Computed values

orthorhombic IrY$_{6}$S$_{4}$ (space group Cmcm)
functional: HSE06
computed energy gap: 0.00 eV

rhombohedral TiMgN$_{2}$ (space group R$\bar{3}$m)
functional: HSE06
computed energy gap: 1.29 eV

MgS2O7 (space group P-1)
functional: GW (G₀W₀@r2SCAN)
computed energy gap: 10.11 eV

D022 Ni$_{3}$Ta, ε$_{biax}$ = -2.4% in the (001) plane
functional: PBEsol
computed energy gap: 0.00 eV

monoclinic Cd$_{2}$BeSe$_{3}$ (space group Cc)
functional: DD-r2SCANH
computed energy gap: 2.67 eV

monoclinic Sm$_{2}$CeNa$_{3}$S$_{6}$ (space group C2/m)
functional: HSE06
remark: 4f levels left out
computed energy gap: 2.84 eV

rhombohedral AcRbSeTe (space group R3m)
functional: HSE06
computed energy gap: 2.77 eV

trigonal PbGe$_{8}$Si$_{3}$ (space group P3m1), +1.5% [1$\bar{1}$00]/[11$\bar{2}$0] shear strain
functional: LAK
computed energy gap: 0.00 eV

trigonal GaRbPH (space group P3m1)
functional: HSE06
computed energy gap: 2.55 eV

open-framework Si (Si24) (space group Cmcm)
functional: r2SCAN+rVV10
computed energy gap: 0.66 eV
expt.: band gap = 1.29 eV (powder, optical absorption edge)

tetragonal PaHoSi$_{2}$O$_{8}$ (space group I$\bar{4}$m2)
functional: HSE06
remark: 4f levels left out
computed energy gap: 4.88 eV

Ce2TaWN6 (space group P21/c)
functional: HSE06
computed energy gap: 0.00 eV